Calculated properties

LaRuSiO5 [P-1]; DFT (r2SCAN); volume 12.3 A^3/atom
MgCd₃Hg₂Se₆ [P3m1]; r²SCAN+D3(BJ)-ATM+SOC; formation energy -0.70 eV per atom
c-BN(001) covered by ZrSi; DFT (r2SCAN); energy per unit interface area 3.00 J m⁻²
ZrVGe [P4/nmm]; PET-OMAD-S (machine-learned potential); lowest optical phonon frequency at Γ (imaginary shown as negative) 119.2 cm^-1
MnBe2P2 [P42/nmc]; DFT (r2SCAN); ρ_calc 2.94 g/cm3; E_compound − E_competing phases 13 meV atom⁻¹; atomization energy per atom 3.91 eV per atom
La₄Ru₂Pd [Fdd2]; DFT (r2SCAN); bulk resistivity times mean free path along the axis where the product is largest 50.0 ×10⁻¹⁶ Ω m²
Y₆SbS₄ [Cmcm]; DFT (r2SCAN); plasma energy 2.24 eV; square root of the mean-square Fermi velocity 2.91 ×10⁵ m/s; figure of merit ρ0λ 31.6 ×10⁻¹⁶ Ω m²; minimum unscreened plasma frequency 2.07 eV; Drude plasma energy (maximum over directions) 2.43 eV; ρ × λ (best axis) 26.0 ×10⁻¹⁶ Ω m²
Na5H29I2O24 [P-1], (101) surface, ending in 3 H over H, from the bulk band edges; hybrid DFT (HSE06); conduction band minimum below the vacuum level 3.18 eV
CuHg2AlS4 [I-4], Cu and Hg on each other's sites, charge: 0; DFT (r2SCAN); energy cost of swapping two nearby atoms 0.31 eV
Ba₃SiSe₅ [I4/mcm]; DFT (r2SCAN); ρ_calc 5.05 g/cm3; atomization energy per atom 4.43 eV per atom [experiment: Ba3SiSe5 (orthorhombic, Pnma): density 5.035 g/cm³ (calculated from X-ray cell)]
MnTiZr6 [P-6m2]; SCAN+rVV10 (remark: doubtful: it includes the strain energy of another functional's geometry); formation energy 0.02 eV per atom
CdGaAlSeS₂Te [P1], constrained to the MgGaAlSeS₂Te lattice; hybrid DFT (HSE06); theoretical band gap 2.61 eV
amorphous 78.8SnO₂-17.6Ga₂O₃-3.6In₂O₃ (mol%); r²SCAN+rVV10 (remark: a learned potential made the glass; this method failed its lab check; its conductivities tend to be low); κAF at 300 K 0.867 W/(m·K); thermal diffusivity D at T = 300 K 0.342 mm²/s
ZrTaV₄ [F4̄3m], (1,1) superlattice; vdW-DF3-opt1; B0 180 GPa
phosphophyllite (Zn₂Fe(PO₄)₂·4H₂O); r²SCAN+U; hull distance 4 meV atom⁻¹; ρ_calc 3.15 g/cm3 [experiment: density 3.1 g/cm³ (phosphophyllite)]
CaScPuO6 [P-31c]; DFT (r2SCAN); μ0M 0.093 T
Mg₅ZnO₆ [C2/m]; hybrid DFT (HSE06); theoretical lowest direct bandgap 5.89 eV; theoretical fundamental gap including spin–orbit effects 5.50 eV
chalcopyrite InAlAs₂, antisite As on the Al sublattice (As_{Al}); r²SCAN+rVV10 with HSE06 band edges; zero-phonon line for hole capture in charge state 0 0.96 eV; Franck–Condon shift for hole capture at charge 0 0.13 eV; mean energy of the phonons coupled to hole capture by a centre of charge 0 26 meV; Huang–Rhys factor (lower bound) for hole capture in the 0 charge state 5.1; classical hole capture barrier (q = 0) 1.29 eV; luminescence band maximum for radiative capture of a hole by the defect with charge 0 0.82 eV
LiRhSe₂ [P3̄m1]; DFT (r2SCAN); formation energy -0.88 eV per atom
Ta₃AlN [Cmcm]; DFT (r2SCAN); unscreened intraband plasma energy 4.33 eV; lowest principal unscreened plasma frequency 3.38 eV; lowest plasmon energy 21.20 eV; αs (opaque sample) 43 %; visible transmittance T_vis at a film thickness of 10 nm 20 %; hyperbolic window width 0.00 eV
Co₄Ag₃ [R3̄m]; PET-OMat-S (machine-learned potential); volume 14.0 A^3/atom
BaSrCa2P2O [I4mm], +1% uniaxial strain along [001], other dimensions held; HISS; theoretical minimum direct energy gap 1.797 eV; strain energy 0.717 meV atom⁻¹; uniaxial normal stress (compression negative) 0.916 GPa
LiGaSe2 [I-42d]; an optimally tuned hybrid with spin-orbit coupling; theoretical band gap 3.84 eV [experiment: band gap 3.4 eV (powder, optical band gap)]
NbW₃Se₆Te₂ [P3m1], Sb-on-Te substitution (Sb_{Te}) (site 1 of 2), on 1 of 8 sublattice sites; r²SCAN+rVV10; electronic DOS in a window of about ±0.4 eV centered on the Fermi energy 0.342 states/eV per atom
tetragonal InGaP₂(001) [zincblende (100)] on tetragonal PbClF(001); r²SCAN+rVV10; ideal work of separation (W_sep) 0.567 J m⁻²; shortest nearest-neighbor distance across the interface 2.73 Å; interface dipole Δ 0.00528 eV
Pt₅Sn₂ [P4/mmm]; DFT (r2SCAN); length of lattice vector a 4.020 Å; unit-cell parameter c 7.604 Å
RbCeIn₂Cl₆ [R3]; r²SCAN+U; μ_Ce 0.99 Bohr magnetons
Zr₂MnGa [P4/mmm]; DFT (r2SCAN); Ga 4p orbital occupancy per atom 2.3; centroid of the occupied Ga 4p PDOS (EF = 0) -2.63 eV
KNpO₂(NO₃)₃ [C2/c]; DFT (r2SCAN); B0 15 GPa
VNiAl₂ [P4/mmm]; DFT (r2SCAN); average Bader volume of V 13.3 Å3; average Bader volume of Ni 18.2 Å3; average Bader volume of Al 10.8 Å3
Hf₈C₂O [C2/m]; DFT (r2SCAN); volume 17.3 A^3/atom
Ca₃In₂Sn [Cmmm]; DFT (r2SCAN); hyperbolic window width 0.08 eV; avg. Im ε_inter for λ from 800 to 2500 nm 47